DFT results

At the r²SCAN level, Ca2ZnSO6 (space group R-3) shows a mh* (harmonic average over directions) of 1.897 m_e.

According to AM05, CdZn3Sn2O8 (cadmium zinc tin oxide) (space group R-3m, #166) has a mh* (harmonic average over directions) of 1.470 m_e.

According to DFT-LDA, LiCdP (space group R-3m) has a mh* (harmonic average over directions) of 0.279 m_e.

According to r2SCAN+D3(BJ), GaB3N2As2 (space group Imm2, #44) (remark: doubtful) has a mh* (harmonic average over directions) of 0.360 m_e.

According to HLE17, SrSnTe2 (strontium tin telluride) (space group R-3m, #166) has a mh* (harmonic average over directions) of 0.411 m_e.

At the mBJ level, InAl4PSb4 (space group I-4) shows a mh* (harmonic average over directions) of 0.282 m_e.

At the r2SCAN+D4 level, C6H4ClNO (space group P21, #4) (-1% biaxial strain parallel to (100)) shows a mh* (harmonic average over directions) of 3.026 m_e, a strain-induced change in total energy of 0.125 meV per atom and a half-trace of the in-plane stress tensor (compression negative) of -0.165 GPa.

According to BEEF-vdW, InBPSb (space group P3m1, #156) (remark: doubtful: the gap is so narrow that the bands may be inverted) has a mh* (harmonic average over directions) of 0.119 m_e.

At the optB88-vdW level, AlSiTe (space group R-3m, #166) shows a mh* (harmonic average over directions) of 0.313 m_e.

According to r²SCAN, lanthanum orthotantalate (space group Pbca, #61) (+2.4% biaxial strain parallel to (001)) has a mh* (harmonic average over directions) of 0.945 m_e, a strain-induced change in total energy of 14.19 meV per atom and a half-trace of the in-plane stress tensor (compression negative) of 6.436 GPa.

According to GGA-PBEsol, CsLiHgTe2 (cesium lithium mercury telluride) (space group I-4m2, #119) has a mh* (harmonic average over directions) of 0.234 m_e, a G_Hill of 11.87 GPa, a VRH-averaged elastic modulus E of 29.88 GPa, an elastic constant C11 of 45.50 GPa and an elastic constant C12 of 7.99 GPa.

At the GGA-PBEsol level, NbIrSi (niobium iridium silicide) (space group F-43m, #216) (remark: doubtful) shows a mh* (harmonic average over directions) of 0.377 m_e.

According to optPBE-vdW, Ag4TiGeS6 (space group P1, #1) (remark: doubtful) has a mh* (harmonic average over directions) of 2.755 m_e.

At the GGA-PBEsol level, Tl2SCl6 (space group Fm-3m, #225) shows a mh* (harmonic average over directions) of 1.145 m_e, a G_Hill of 10.04 GPa, a VRH-averaged elastic modulus E of 25.86 GPa, an elastic constant C11 of 30.28 GPa and an elastic constant C12 of 15.41 GPa.

At the vdW-DF-C09 level, caesium hexachlorotantalate (space group C2/m, #12) (remark: doubtful: it relaxed to a cell whose proportions differ from the given one's by over 8%) shows a mh* (harmonic average over directions) of 1.263 m_e.

According to AM05, BaSr2CaSe4 (barium strontium calcium selenide) (space group P2/m, #10) has a mh* (harmonic average over directions) of 0.418 m_e.

At the r2SCAN+rVV10 level, MgZnSn2O6 (magnesium zinc tin oxide) (space group R3, #146) shows a mh* (harmonic average over directions) of 2.039 m_e.

According to r²SCAN, Mg3Cd3Zn2O8 (space group P4mm) has a mh* (harmonic average over directions) of 0.716 m_e.

At the r²SCAN level, Na2AgTlCl6 (sodium silver thallium chloride) (space group R3, #146) (remark: doubtful) shows a mh* (harmonic average over directions) of 2.218 m_e.

At the GGA-PBEsol level, InGa5P4As2 (space group P3m1, #156) shows a mh* (harmonic average over directions) of 0.193 m_e, a G_Hill of 44.30 GPa, a VRH-averaged elastic modulus E of 111.0 GPa, an elastic constant C11 of 140.2 GPa and an elastic constant C12 of 44.20 GPa.

According to DFT-LDA, C6H8Br2N2Ni (space group P2/c, #13) (remark: doubtful) has a mh* (harmonic average over directions) of 2.799 m_e.

According to GGA-PBEsol, Ca2Y3ScO8 (calcium yttrium scandium oxide) (space group Cm, #8) (remark: doubtful) has a mh* (harmonic average over directions) of 1.330 m_e.

According to GGA-PBEsol, caesium lead bromide (space group P4/mbm, #127) (-1.2% biaxial strain parallel to (001)) has a mh* (harmonic average over directions) of 0.204 m_e, a strain-induced change in total energy of 1.418 meV per atom and a half-trace of the in-plane stress tensor (compression negative) of -0.464 GPa. Measurements on unstrained CsPbBr3 (Pnma) find a hole mass of 0.24 m_e (single crystal, angle-resolved photoelectron spectroscopy).

At the r²SCAN level, the Hf-Ti-Rh-Bi compound Hf3TiRh4Bi4 (space group P-43m, #215) shows a mh* (harmonic average over directions) of 0.324 m_e.